Simulation summary

* ilmenite-type magnesium metagermanate, Si substituting for Ge: r2SCAN, against HSE06's band edges donor level below the CBM 4.83 eV, min(ET − EV, EC − ET) for the deepest defect level 1.11 eV
* monoclinic NiO9S3 [Cc, monoclinic]: r2SCAN+U cell volume per atom 14 Å³/atom
* tetragonal AgIn5S8 [P-42m, tetragonal], at a temperature of 300 K: r2SCAN+rVV10 κL 2.3 W/(m·K), phonon thermal conductivity of the isotopically pure crystal 2.3 W/(m·K), lattice contribution to the thermal conductivity with 100 nm grains 1.6 W/(m·K), phonon thermal diffusivity 1.5 mm²/s, isochoric heat capacity per unit volume 1.51 MJ/(m³ K), heat-capacity-weighted mean anharmonic linewidth relative to frequency (%) 2.4 [lab value: AgIn5S8 (alloy, Fd-3m): thermal conductivity 2.6 W/(m K) (300 K, absolute steady-state method)]
* tetragonal Au3Ca2CuGa4 [P-4m2, tetragonal]: r2SCAN resistivity × MFP, worst axis 29.8 ×10⁻¹⁶ Ω m²
* tetragonal AgHg2InSe4 [I-42m, tetragonal], (001) in-plane biaxial strain of -2%: PBEsol lowest q = 0 optical phonon frequency ν_opt (minus sign if imaginary) 22.14 cm-1
* monoclinic ordered CuGaSe1.5Te0.5 [C2, monoclinic], +2.4% shear, axes [100] and [010]: HSE06 calculated minimum direct band gap 1.284 eV, ΔE vs. the undeformed cell 1.705 meV per atom, shear stress 0.970 GPa
* orthorhombic CuMg2Zn2 [Pmmn, orthorhombic]: r2SCAN wavelength of the reflectance dip 690 nm, dip reflectance 70 %
* cubic CaF12Mn3Tl4 [Im-3m, cubic]: r2SCAN+U conduction-band effective mass 0.52 m_0